DFT results

* Ti6FeRu5 in Immm: r²SCAN volume 14.2 Å³/atom
* Li2CuAl in F-43m: r²SCAN volume 13.6 Å³/atom
* Ir3In in Pm-3m: r²SCAN volume 15.4 Å³/atom
* CsKCd2SPo2 in Cm: GGA-PBEsol volume 36.0 Å³/atom
* C13H9BrO in P-1: r²SCAN+rVV10 volume 10.4 Å³/atom; vs experiment: volume 10.97 Å³/atom (100 K, diffraction)
* Ca2AlNbO6 in I4/m: HSE volume 11.0 Å³/atom
* ordered Mg0.25Zn0.75O in P-4m2: GGA-PBEsol volume 11.8 Å³/atom
* Cd4SeSTe2 in I-4: Stillinger-Weber (force field) volume 29.9 Å³/atom
* Ni8PdPt3Ir4O32 in Pmm2: r²SCAN volume 9.9 Å³/atom
* LaNi2SbN in Cmcm: MACE-MPA-0 (machine-learned potential) volume 16.5 Å³/atom
* Cd5Te4Se in P3m1: r²SCAN+rVV10 volume 33.3 Å³/atom
* PdIn5 in P4/mmm, [110] axis strained uniaxially by +1.5%: GGA-PBEsol volume 24.8 Å³/atom